| Compound | Space group | System | measured | Method | Remark | Result |
|---|---|---|---|---|---|---|
| La₂W₄SiGe₃C₂ | I4mm | -1.6% uniaxial strain along [110] | - | HSE06 | - | calculated band gap 0.00 eV |
| Sc₃AlO₆ | R3̄ | - | - | HSE06 | - | calculated direct band gap 6.34 eV |
| Ba3MgW2O9 | C2 | - | - | r²SCAN+U | - | conduction-band density-of-states effective mass 4.1 m0; effective density of states at the conduction band edge at 300 K 2.1e+20 per cm³; E(next same-spin CB) − E(lowest CB) 0.42 eV; hole eff. mass 3.3 m0; m*_DOS,h 2.7 m0; effective density of states in the valence band at 300 K 1.1e+20 per cm³ |
| Na2CdSnS4 | I-4 | - | - | r²SCAN+rVV10 | - | crystallographic density D_x 3.25 g/cc; formation energy ΔE_cp relative to the most competing phases 49 meV/atom; cohesive energy of the solid 3.36 eV/atom |
| VP2 | C2/m | - | - | r²SCAN with spin–orbit coupling | The undoped crystal's own electrons and holes change the coefficient by 10 μV/K or more up to 10²¹ per cm³ at 300 K, up to 10²¹ at 600 K and up to 10²¹ at 900 K, and the second set's often at heavier doping and lower temperature too. Those values, of which some even have their sign reversed, hang on the overlap, and on giving electrons and holes the same relaxation time. r2SCAN can close a real gap. HSE06 gives these bands no gap | intrinsic Seebeck coefficient at 300 K with DOS scattering -15 uV/K; intrinsic Seebeck coefficient at 600 K with DOS scattering -9 uV/K; intrinsic Seebeck coefficient at 900 K with DOS scattering 2 uV/K |
| Ca₂NiCoO₆ | I4/m | - | - | r²SCAN+U | - | saturation magnetic polarisation J_s 0.34 T; spin polarization at E_F 100 % |
| Ti₄Ir₂Pt₃ | C2/m | - | - | r2SCAN | - | (ρλ)_max (worst transport axis) 23.9 ×10⁻¹⁶ Ω m²; spin polarization P of the electric current -7 % |
| TeSe4 | Cc | holes | - | r²SCAN with spin–orbit coupling | The undoped crystal's own electrons and holes change the coefficient by 10 μV/K or more up to 10¹⁸ per cm³ at 600 K and up to 10¹⁹ at 900 K, and the second set's often at heavier doping and lower temperature too. Those values hang on the gap, and on giving electrons and holes the same relaxation time. r2SCAN usually makes a gap too narrow. HSE06 gives these bands a gap of 1.09 eV | maximum PF/τ at 300 K 9.9 ×10¹⁰ W/(m K² s); maximum PF/τ at 600 K 18 ×10¹⁰ W/(m K² s); maximum PF/τ at 900 K 24 ×10¹⁰ W/(m K² s) |
| CaCu₂Sn₂ | P4/nmm | - | - | SevenNet-0 (machine-learned potential) | - | volume per atom 21.5 Å3/atom |
| NaPt₂S₃ | P6₃mc | - | - | r2SCAN | - | energy above the hull (EAH) 0.0 meV/atom; cohesive energy of the solid 4.29 eV/atom; crystallographic density D_x 6.86 g/cc; spin-orbit-corrected formation energy per atom -0.724 eV/atom |
| GeGaSbSe | P3m1 | - | - | SevenNet-l3i5+D3(BJ) (machine-learned potential) | - | B_0 26 GPa |
| Ba2YAuO6 | Fm-3m | - | - | HSE06 | - | calculated band gap 3.39 eV |
| Ta₂V₃Ru | R3̄m | - | - | r2SCAN | - | Ta 5d orbital occupancy per atom 4.0; tantalum 5d band centre (filled states only, Fermi level at zero) -2.25 eV; V 3d orbital occupancy per atom 3.9; vanadium 3d band centre (filled states only, Fermi level at zero) -1.96 eV; Ru 4d orbital occupancy per atom 7.2; ruthenium 4d band centre (filled states only, Fermi level at zero) -3.55 eV |
| rock-salt RbF | - | - | - | r²SCAN+rVV10 | - | magnetic moment 0.00 Bohr magnetons per atom |
| Sn2SiS4 | P21/c | - | - | r²SCAN+rVV10 | - | average net Bader charge per Sn atom 1.11 e; average net Bader charge per Si atom 2.70 e; average net Bader charge per S atom -1.23 e |
| kesterite Cu2ZnSiS4 | I-4 | - | - | a fit to the RPA's screening (on r²SCAN's bands) | - | inverse range of the dielectric screening 1.31 Å⁻¹ |
| Y₆Ge₂SbS₃ | C2/m | - | - | r2SCAN | - | free-carrier plasma energy without interband screening 3.17 eV; lowest bare plasma energy over all polarisations 3.01 eV; lowest volume plasmon energy E_p 16.04 eV; solar absorptivity of the opaque material 63 %; T_lum (film thickness 10 nm) 44 %; spectral width of the hyperbolic regime 0.00 eV |
| RbLiPbI4 | P21/m | - | - | r²SCAN+rVV10 | - | magnitude of C_Q(Li) 0.014 MHz; highest-frequency Li NQR line 0.007 MHz; principal component of the electric field gradient at the lead site 18.4 ×10²¹ V/m²; Pb quadrupolar asymmetry parameter η_Q 0.66 |
| C₂₀H₂₈Cl₂O₄ | P2₁/c | - | - | HSE06+D3(BJ) | - | calculated lowest direct band-gap energy E_dir 5.157 eV; polycrystalline shear modulus in the Voigt-Reuss-Hill approximation 3.69 GPa; Young's modulus (Voigt–Reuss–Hill average) 9.78 GPa; ν_VRH 0.323 |
| Y₂Cu₄AgGa₃ | P4̄m2 | - | - | r2SCAN | - | density of electronic states at ε_F 0.55 per eV per atom |
| BaGeN₂ | C2/c | - | - | r2SCAN | - | volume per atom 18.6 Å3/atom |
| Sc6As2Se3S | C2/m | - | - | r2SCAN | - | E_f -1.83 eV/atom |
| Pt₃Cd₂ | P4/m | (121) surface | - | r2SCAN | - | γ_surf 1.23 J m-2 |
| Mg₂Zn₃Al | R3̄m | - | - | r²SCAN+D3(BJ) | - | volume per atom 16.2 Å3/atom |
| HoSCl | Pmmn | - | - | SOGGA | - | magnetic moment 1.33 Bohr magnetons per atom |
| HoAl3 | R-3m | - | - | r2SCAN | metallic, and in good metals electrons carry most of the heat | bulk-to-shear modulus ratio 1.23; longitudinal wave speed c_L 5.66 km/s; v_t 3.54 km/s; average sound velocity 3.90 km/s; θ_Debye 436 K; κ_L,min 1.0 W/m·K |
| SrB₂S₄ | R3̄ | - | - | r2SCAN | - | polycrystalline shear modulus in the Voigt-Reuss-Hill approximation 10.75 GPa; Young's modulus (Voigt–Reuss–Hill average) 28.73 GPa; c11 78.64 GPa; c12 37.27 GPa; c13 11.89 GPa |
| Rb3LaY2S6 | C2/m | - | - | r²SCAN+rVV10 | - | a-axis hole effective mass 0.77 m0; b-axis hole mass m_h,b 0.78 m0; m_h* (⊥ ab plane) 4.4 m0 |
| CO2-III | Cmce | at 1 GPa | CO2 (Pa-3) at ambient pressure: volume = 14.82 Å³/atom (150 K, diffraction) | HSE06+D3 | - | volume per atom 13.7 Å3/atom |
| Ca₂Au₂InAl₃ | Cm | - | - | r2SCAN | - | Ca 3d partial density of states at the Fermi level per eV per Ca atom 0.33; Au 5d partial density of states at the Fermi level per eV per Au atom 0.047; In 5s partial density of states at the Fermi level per eV per In atom 0.030; In 5p partial density of states at the Fermi level per eV per In atom 0.30; Al 3p partial density of states at the Fermi level per eV per Al atom 0.28 |
| Sr₂Pd₆GeBi | C2/m | - | - | r2SCAN | - | principal component of the electric field gradient at the strontium site 1.15 ×10²¹ V/m²; Sr quadrupolar asymmetry parameter η_Q 0.05; magnitude of C_Q(Sr) 8.47 MHz; highest-frequency Sr NQR line 1.41 MHz; principal component of the electric field gradient at the germanium site -12.3 ×10²¹ V/m²; Ge quadrupolar asymmetry parameter η_Q 0.44 |
| Ce₂N₂Se | P3̄m1 | -3% biaxial strain in the (0001) plane, other dimensions held | - | r2SCAN | - | calculated lowest direct band-gap energy E_dir 1.247 eV |